First-principles data

Crystal	Space group	System	Functional	Result	measured
In3N	P63/mcm	-	r²SCAN	ΔH_f 0.22 eV/atom	-
RuBi6O12	P-1	-	r²SCAN	ΔH_f -1.21 eV/atom	-
VScLiF6	P42nm	-	r²SCAN with spin–orbit coupling	magnetocrystalline anisotropy coefficient -0.040 MJ/m³; magnetic anisotropy energy (MAE) -0.027 meV per magnetic atom; spin-only saturation magnetization μ₀M_s 0.33 T	-
PtMnTi2	P4/mmm	-	r²SCAN	width of the energy range where the principal components of Re ε differ in sign 0.00 eV; mean imaginary part of the interband dielectric function from 800 to 2500 nm 42	-
zincblende GaN	F-43m	-0.8% (001) biaxial strain	GFN1-xTB (tight binding)	atomic volume 12.8 Å3/atom	unstrained GaN (P63mc): volume 11.52 Å³/atom (diffraction)
Zn4NiLa	P-6m2	-	r²SCAN	wavelength of the reflectance dip 600 nm; reflectivity at the dip 50 %	-
CrSe2	R3m	-	r²SCAN+rVV10	ΔH_f -0.54 eV/atom	-
HgZn3S4	Cm	at 1.5 GPa	Stillinger-Weber (force field)	lowest optical phonon frequency at Γ (imaginary shown as negative) 70.07 cm-1	-